DFT results

We ran r²SCAN+rVV10 on GeSbTe3 (R3m) (+3% biaxial strain in the (0001) plane) and found that its lattice parameter along the a axis is 4.220 angstrom, its unit cell dimension c is 30.16 angstrom, its ρ is 6.182 g/cm^3, its mean distance to the closest neighbouring atom is 2.959 angstrom, its minimum first-shell distance around Ge is 2.836 angstrom and its distance from germanium to the furthest atom in its first coordination sphere is 3.137 angstrom.

We ran DFT-HSE06 on tetragonal rubidium palladium hydride (Rb2PdH4) (P42/mnm, tetragonal) and found that its lattice parameter along the a axis is 5.891 angstrom and its unit cell dimension c is 8.674 angstrom. In experiments on it, a = 5.827, c = 8.495 Å (diffraction).